Reported measurements

Task: give the experimental result for TiFe (Pm-3m, Z = 1, 295 K, powder X-ray diffraction).
Answer: cell volume V 26.41 Å³

Q: What cell volume V has been measured for ThNF (R-3m, hexagonal axes, 18 atoms per cell)?
A: 281.7 Å³.

Task: give the experimental result for Li4La3Ge4 (Immm, 22 atoms per cell, 200 K, diffraction).
Answer: cell volume V 469.2 Å³

Q: What cell volume V has been measured for Cs2OsBr6 (Fm-3m, 36 atoms per cell, single crystal, 80 K, single-crystal X-ray diffraction)?
A: 1183 Å³.

Q: What cell volume V has been measured for BaRu2As2 (ThCr2Si2-type tetragonal, I4/mmm, Z = 2, 300 K, powder XRD)?
A: 211.2 Å³.

Q: What cell volume V has been measured for RbCsMn2Cl6 (P63/mmc, Z = 8, X-ray powder diffraction)?
A: 2163 Å³.

Task: give the experimental result for Ag2O (CdI2 type (C6), P-3m1, Z = 1, high-pressure phase).
Answer: cell volume V 40.38 Å³

Q: What cell volume V has been measured for EuCuMo2O8 (Pbca, Z = 8, diffraction)?
A: 1475 Å³.

Task: give the experimental result for SnPd (Pnma, 8 atoms per cell, diffraction).
Answer: cell volume V 149.1 Å³

Task: give the experimental result for TbMnO3 (orthorhombic distorted perovskite, Pnma, Z = 4, single crystal, 300 K, Pbnm setting, diffraction).
Answer: cell volume V 229.8 Å³

Q: What cell volume V has been measured for La2CaCu2O6 (I4/mmm, 22 atoms per cell)?
A: 286.9 Å³.

Task: give the experimental result for C4H3O2 (P-1, 36 atoms per cell, 298 K, diffraction).
Answer: cell volume V 354.7 Å³

Task: give the experimental result for HfFe2 (MgZn2 type (C14), P63/mmc, 12 atoms per cell).
Answer: cell volume V 174.6 Å³

Task: give the experimental result for ZnIn2S4 (R3m, hexagonal axes, Z = 3, hexagonal cell).
Answer: cell volume V 475.7 Å³

Q: What cell volume V has been measured for Ni2MnGa (L2_1 austenite, Fm-3m, 16 atoms per cell)?
A: 197.1 Å³.

Q: What cell volume V has been measured for C10H8Br2Cl2N2Pd (P-1, 25 atoms per cell, 150 K, diffraction)?
A: 350.1 Å³.

Q: What cell volume V has been measured for BaLiBO3 (P21/c, 24 atoms per cell, diffraction)?
A: 288.7 Å³.

Task: give the experimental result for KGe (P-43n, 64 atoms per cell, 296 K, diffraction).
Answer: cell volume V 2089 Å³

Task: give the experimental result for ThMnSe3 (Cmcm, 20 atoms per cell, 153 K).
Answer: cell volume V 479 Å³

Task: give the experimental result for C3H8O3N2 (P21/c, Z = 4, 150 K, diffraction).
Answer: cell volume V 526.4 Å³

Q: What cell volume V has been measured for V2CoH4C4N2O6 (Pnna, Z = 4, 163 K, diffraction)?
A: 886 Å³.

Task: give the experimental result for HfB2 (C32, P6/mmm, Z = 1, B-rich).
Answer: cell volume V 29.7 Å³

Task: give the experimental result for S (rhombohedral, S6 rings, R-3, hexagonal axes, 18 atoms per cell, 298 K, X-ray diffraction).
Answer: cell volume V 433.8 Å³

Task: give the experimental result for ZrRuSi (Fe2P type, P-62m, Z = 3, 298 K).
Answer: cell volume V 142.1 Å³

Q: What cell volume V has been measured for Ce3Pd20Si6 (cubic, Fm-3m, Z = 4, powder X-ray diffraction)?
A: 1849 Å³.

Q: What cell volume V has been measured for Mn3Ge2H12S7N4 (Pbcn, 112 atoms per cell, 293 K, diffraction)?
A: 1617 Å³.

Task: give the experimental result for RbNaS (P4/nmm, Z = 2, diffraction).
Answer: cell volume V 166.7 Å³

Q: What cell volume V has been measured for CuH3C2O2 (P21/m, Z = 4, 213 K, diffraction)?
A: 316.2 Å³.

Q: What cell volume V has been measured for CaCu5 (P6/mmm, 6 atoms per cell)?
A: 91.21 Å³.

Q: What cell volume V has been measured for Sr2P6O17 (P21, Z = 2, diffraction)?
A: 645.1 Å³.

Task: give the experimental result for YC2 (I4/mmm, Z = 2, diffraction).
Answer: cell volume V 83.67 Å³

Task: give the experimental result for Cu2Hg2SF6 (cubic, Fd-3m, Z = 8, polycrystal, 107 K).
Answer: cell volume V 1223 Å³